FeAl2O4 (Fd-3m): theory against experiment

Bulk modulus: calculated: rev-vdW-DF2 192 GPa; r²SCAN 208 GPa; B3LYP 198 GPa; GGA-PBEsol 198 GPa; HSE 207 GPa; PBE0 207 GPa; LAK 205 GPa; DFT-LDA 213 GPa; vdW-DF-cx 195 GPa; r²SCAN0 220 GPa; r²SCAN+U 206 GPa; r²SCAN+D4 211 GPa; BEEF-vdW 184 GPa; PBE+U 184 GPa | lab: 210.3 GPa (single crystal, MHz ultrasonics); 211 GPa; 193.9 GPa (normal spinel, literature compression study)
Shear modulus: calculated: B3LYP 87.9 GPa; PBE0 86.6 GPa; vdW-DF-cx 69.8 GPa; PBE+U 80.9 GPa; r²SCAN+D4 83.7 GPa; HSE 86.7 GPa; r²SCAN+rVV10 82.8 GPa; LAK 88.2 GPa; AM05 79.7 GPa; optB86b-vdW 66.6 GPa; GGA-PBEsol 76.4 GPa; DFT-LDA 84.3 GPa; r²SCAN0 90.4 GPa; r²SCAN 84 GPa | lab: 84.5 GPa (hercynite, spinel, single crystal, 298 K); 84 GPa (hercynite spinel); 83.95 GPa (spinel, 298 K, Hill average from single-crystal constants, ultrasonic pulse)
Density: calculated: r²SCAN 4.29 g/cm³; GGA-PBEsol 4.299 g/cm³; GGA-PBE 4.176 g/cm³ | lab: 4.265 g/cm³ (hercynite, spinel, 298 K, X-ray diffraction)